DFT results

Compound  Symmetry  System  experimental value  Functional  Atomic volume [Å3/atom]
BaCaPt  Pnma, No. 62  -  -  DFT (LDA)  28.0
graphitic ZnO  -  -  ZnO (P63mc): volume = 11.90 Å³/atom (293 K, diffraction)  DFT-r2SCAN  11.3
TaHfC2  P4/mmm  -  -  DFT-PBE  11.6
Cs₂ZnGeO₄  I4̄, No. 82  -  -  r2SCAN+U  18.0
RhP3  Im-3  -  -  DFT-r2SCAN  16.2
NaLi₂TaO₄  Pmn2₁, No. 31  -  -  DFT-r2SCAN  12.4
Ta3Mn3B2C  P-62m  -  -  DFT-PBE  10.9
TlInO₂  R3̄m, No. 166  -  -  r2SCAN+rVV10  15.2
CNI  R3m  -  -  r2SCAN+D4  25.9
wurtzite ZnS  -  -3% uniaxial strain along [0001]  unstrained ZnS (P63mc): volume = 19.81 Å³/atom (diffraction)  DFT-PBE  19.8
α-Ta  -  +0.5% biaxial strain in the (001) plane  unstrained Ta (Im-3m): volume = 18.06 Å³/atom (diffraction)  spline MEAM (force field)  18.4
RhIr2Te5Se  Cm  -  -  DFT-r2SCAN  23.4
B2 WMo  Pm3̄m, No. 221  -  -  DFT-PBE  16.0
Ru₂CuAl  Pmm2, No. 25  -  -  DFT-r2SCAN  13.3
Rb2InGaH4  C2/m  -  -  DFT-r2SCAN  21.9
Ac₂MgSb₄  Pm, No. 6  -  -  r2SCAN+rVV10  32.8